Computed values

compound; space group; system; functional; remark; highest phonon wavenumber at q = 0 (without LO–TO splitting) [cm^-1]; observed
ordered Sn0.5Ge0.125Si0.375; R3m; shear strain of +6.75% between the [1-100] and [0001] directions; r²SCAN; without LO-TO splitting; 448; -
Pt2BiN3; P21; -; PET-MAD-S 1.6 (machine-learned potential); without LO-TO splitting; 1619; -
AlGaTe3; Cc; -; LDA; without LO-TO splitting; 338; -
RhPdZnAl; P4mm; ε_[110] = -1.5%, uniaxial; PET-MAD-S 1.6 (machine-learned potential); without LO-TO splitting; 335; -
CdZnSnSe4; I-4; (001)-plane biaxial strain: +1%; PBEsol; without LO-TO splitting; 236; -
RuPdAs; F-43m; -; optB88-vdW; without LO-TO splitting; 229; -
KAgF3 (potassium trifluoroargentate(II)); Pnma; -; r²SCAN; without LO-TO splitting; 457; highest zone-centre phonon 464 cm⁻¹ (powder, 123 K, Raman)
Mo4C3; R3m; -; PBEsol; without LO-TO splitting; 690; -
Hf2PtNiGe2; R3m; -; MACE-MPA-0 (machine-learned potential); without LO-TO splitting; 224; -
Ba2HgTe2F2; P-4m2; -; PBEsol; without LO-TO splitting; 241; -
L12 titanium trialuminide; -; -; PBEsol; without LO-TO splitting; 352; -
MgO (magnesia); P42/mnm; -; PET-OMat-S (machine-learned potential); without LO-TO splitting; 596; MgO (rocksalt, Fm-3m): highest zone-centre phonon 396 cm⁻¹ (single crystal, 300 K, infrared spectroscopic ellipsometry)
Na2HfBrI5; I4mm; -; PBEsol; without LO-TO splitting; 203; -
MnPd2Pb; Fm-3m; -; PBEsol; without LO-TO splitting; 162; -
CsGeO6Br; P312; -; MACE-MPA-0 (machine-learned potential); without LO-TO splitting; 653; -
RbSbF6 (rubidium hexafluoroantimonate); R-3; -; PBEsol; without LO-TO splitting; 617; -
KBiF4; I41/amd; -; r²SCAN; without LO-TO splitting; 413; -
RhNiSi4; R-3m; -; PBEsol; without LO-TO splitting; 378; -
La6Ge2RuS14; P3; -; r²SCAN; without LO-TO splitting; 425; -
PuIr3B2; P6/mmm; -; r²SCAN; "doubtful; without LO-TO splitting"; 660; -
A15 Nb3Ir; -; -; r²SCAN; without LO-TO splitting; 301; -
Ti2SiO; R3m; -; PBEsol; without LO-TO splitting; 510; -
SrHg2O2Cl2; P21/c; -; r²SCAN; without LO-TO splitting; 565; -
TlSbF6 (thallium hexafluoroantimonate); R-3; -; PBEsol; without LO-TO splitting; 599; -